First-principles data

We ran G0W0 from r2SCAN on Hf3O3N2 (Cmcm) (start: r²SCAN) and found that its least direct gap by G0W0 from r2SCAN is 5.17 eV and its excess of the least direct gap over the band gap by G0W0 from r2SCAN is 0.18 eV.
When ZnAl2Se4 (I-4) (start: r²SCAN) is calculated with G0W0 from r2SCAN, the least direct gap by G0W0 from r2SCAN is 3.97 eV and the excess of the least direct gap over the band gap by G0W0 from r2SCAN is 0.00 eV. In the lab, it shows a band gap of 3.52 eV (13 K, optical energy gap).
We ran G0W0 from r2SCAN on GaLaBaO$_4$ (P2$_1$2$_1$2$_1$) (start: r²SCAN) and found that its least direct gap by G0W0 from r2SCAN is 6.28 eV and its excess of the least direct gap over the band gap by G0W0 from r2SCAN is 0.00 eV.
When Au$_2$CaO$_4$ (I4$_1$/a) (start: r²SCAN) is calculated with G0W0 from r2SCAN, the least direct gap by G0W0 from r2SCAN is 3.51 eV and the excess of the least direct gap over the band gap by G0W0 from r2SCAN is 0.03 eV.